At the DFT-r2SCAN level, MoWC2 (space group P-3m1) shows a DOS near E$_{F}$ (about ±0.2 eV) of 0.321 states/eV per atom and a mean Fermi speed of 3.682 10⁵ m/s.

At the DFT (LDA) level, TiWN2 (space group P-6m2) shows a DOS near E$_{F}$ (about ±0.2 eV) of 0.241 states/eV per atom and a mean Fermi speed of 2.398 10⁵ m/s.

At the DFT-r2SCAN level, tetragonal Au$_{4}$NCl (space group I-4m2, No. 119) (at p = 8 GPa) shows a DOS near E$_{F}$ (about ±0.2 eV) of 0.167 states/eV per atom.

According to DFT-r2SCAN, rock-salt ScAs (space group Fm-3m) (at 10 GPa) has a DOS near E$_{F}$ (about ±0.2 eV) of 0.111 states/eV per atom.

At the DFT (LDA) level, CsCl-type nickel monoaluminide (at p = 2.5 GPa) shows a DOS near E$_{F}$ (about ±0.2 eV) of 0.390 states/eV per atom and a mean Fermi speed of 7.678 10⁵ m/s.

According to DFT (LDA), ε-TiH2 (space group I4/mmm) (at 9 GPa) has a DOS near E$_{F}$ (about ±0.2 eV) of 0.289 states/eV per atom.

At the DFT-PBEsol level, cubic NbWMo$_{2}$ (space group Fm-3m, No. 225) shows a DOS near E$_{F}$ (about ±0.2 eV) of 0.477 states/eV per atom, a mean Fermi speed of 7.301 10⁵ m/s, a G$_{VRH}$ of 120.3 GPa, a Hill Young's modulus E$_{H}$ of 314.0 GPa, a C11 of 480.2 GPa and a C12 of 162.0 GPa.

According to DFT-PBEsol, NiAs-type SnCu has a DOS near E$_{F}$ (about ±0.2 eV) of 0.313 states/eV per atom, a mean Fermi speed of 11.32 10⁵ m/s, a direction-averaged Drude plasma frequency of 8.212 eV, an ab-plane unscreened plasma frequency of 8.546 eV, an intraband plasma energy for polarisation parallel to the c axis of 7.499 eV and a ρ × λ (directional average) of 8.998 10⁻¹⁶ Ω m².

At the DFT-PBEsol level, tetragonal CaRh$_{2}$P$_{2}$ (space group I4/mmm, No. 139) (fixed BaRh$_{2}$P$_{2}$ cell) shows a DOS near E$_{F}$ (about ±0.2 eV) of 0.557 states/eV per atom, a direction-averaged Drude plasma frequency of 4.210 eV, an ab-plane unscreened plasma frequency of 4.132 eV, an intraband plasma energy for polarisation parallel to the c axis of 4.363 eV, a ρ × λ (directional average) of 14.68 10⁻¹⁶ Ω m² and a ρλ perpendicular to the c-axis of 14.66 10⁻¹⁶ Ω m².

According to DFT-r2SCAN, tetragonal TiAgAl$_{2}$ (space group P4/mmm, No. 123) has a DOS near E$_{F}$ (about ±0.2 eV) of 0.462 states/eV per atom, a mean Fermi speed of 4.872 10⁵ m/s, a G$_{VRH}$ of 66.51 GPa, a Hill Young's modulus E$_{H}$ of 168.2 GPa, a C11 of 192.5 GPa and a C12 of 80.14 GPa.

At the DFT-PBE level, B2 YZn (space group Pm-3m, No. 221) shows a DOS near E$_{F}$ (about ±0.2 eV) of 1.134 states/eV per atom, a mean Fermi speed of 2.942 10⁵ m/s, a direction-averaged Drude plasma frequency of 4.172 eV and a ρ × λ (directional average) of 10.13 10⁻¹⁶ Ω m².

At the RPBE level, trigonal NiCuAl (space group P3m1, No. 156) shows a DOS near E$_{F}$ (about ±0.2 eV) of 0.537 states/eV per atom and a mean Fermi speed of 4.949 10⁵ m/s.

According to DFT (LDA), AlB2-type titanium diboride (space group P6/mmm, No. 191) (at p = 2.5 GPa) has a DOS near E$_{F}$ (about ±0.2 eV) of 0.122 states/eV per atom.

According to DFT-r2SCAN, tetragonal NbRhCoAl (space group P4mm, No. 99) has a DOS near E$_{F}$ (about ±0.2 eV) of 0.608 states/eV per atom and a mean Fermi speed of 4.659 10⁵ m/s.

According to optB88-vdW, trigonal RhCuAl$_{2}$ (space group P3m1, No. 156) (fixed AgCuAl$_{2}$ cell) (remark: doubtful) has a DOS near E$_{F}$ (about ±0.2 eV) of 0.545 states/eV per atom.

According to DFT (LDA), PtGeO2 (space group R-3m) has a DOS near E$_{F}$ (about ±0.2 eV) of 0.523 states/eV per atom and a mean Fermi speed of 3.579 10⁵ m/s.

At the DFT-PBE level, hexagonal beryllium (space group P6$_{3}$/mmc, No. 194) (at p = 5 GPa) shows a DOS near E$_{F}$ (about ±0.2 eV) of 0.049 states/eV per atom.

At the DFT-r2SCAN level, AlB2-type vanadium diboride shows a DOS near E$_{F}$ (about ±0.2 eV) of 0.379 states/eV per atom, a mean Fermi speed of 5.147 10⁵ m/s, a G$_{VRH}$ of 257.6 GPa, a Hill Young's modulus E$_{H}$ of 599.0 GPa, a C11 of 721.3 GPa and a C12 of 123.0 GPa. Experiment gives VB2 (P6/mmm) a Young's modulus of 510 GPa.

At the DFT-PBEsol level, hexagonal yttrium dicarbide (space group P6/mmm, No. 191) shows a DOS near E$_{F}$ (about ±0.2 eV) of 0.410 states/eV per atom, a mean Fermi speed of 6.331 10⁵ m/s, a G$_{VRH}$ of 113.7 GPa, a Hill Young's modulus E$_{H}$ of 289.4 GPa, a C11 of 294.5 GPa and a C12 of 145.7 GPa.

At the DFT-r2SCAN level, orthorhombic Ti$_{2}$CuAl (space group Pmm2, No. 25) (fixed Ru$_{2}$CuAl cell) shows a DOS near E$_{F}$ (about ±0.2 eV) of 1.095 states/eV per atom, a mean Fermi speed of 2.402 10⁵ m/s, a direction-averaged Drude plasma frequency of 4.094 eV and a ρ × λ (directional average) of 8.977 10⁻¹⁶ Ω m².

At the DFT-PBEsol level, hcp yttrium (space group P6$_{3}$/mmc, No. 194) shows a DOS near E$_{F}$ (about ±0.2 eV) of 1.940 states/eV per atom, a mean Fermi speed of 2.805 10⁵ m/s, a direction-averaged Drude plasma frequency of 4.141 eV, an ab-plane unscreened plasma frequency of 3.487 eV, an intraband plasma energy for polarisation parallel to the c axis of 5.207 eV and a ρ × λ (directional average) of 10.03 10⁻¹⁶ Ω m².

According to DFT-r2SCAN, tetragonal ZrAgCuAl (space group P4mm, No. 99) has a DOS near E$_{F}$ (about ±0.2 eV) of 0.592 states/eV per atom and a mean Fermi speed of 4.742 10⁵ m/s.

According to DFT-PBEsol, body-centered cubic elemental sodium has a DOS near E$_{F}$ (about ±0.2 eV) of 0.458 states/eV per atom, a mean Fermi speed of 10.70 10⁵ m/s, a direction-averaged Drude plasma frequency of 6.035 eV and a ρ × λ (directional average) of 13.95 10⁻¹⁶ Ω m². In the lab, Na (Im-3m) shows a plasma energy of 5.7 eV (by fitting optical data).

At the DFT-r2SCAN level, trigonal TaHf$_{2}$C$_{3}$ (space group P-3m1, No. 164) (fixed TaNb$_{2}$C$_{3}$ cell) shows a DOS near E$_{F}$ (about ±0.2 eV) of 0.204 states/eV per atom, a direction-averaged Drude plasma frequency of 5.479 eV, an ab-plane unscreened plasma frequency of 5.524 eV, an intraband plasma energy for polarisation parallel to the c axis of 5.388 eV, a ρ × λ (directional average) of 13.28 10⁻¹⁶ Ω m² and a ρλ perpendicular to the c-axis of 13.06 10⁻¹⁶ Ω m².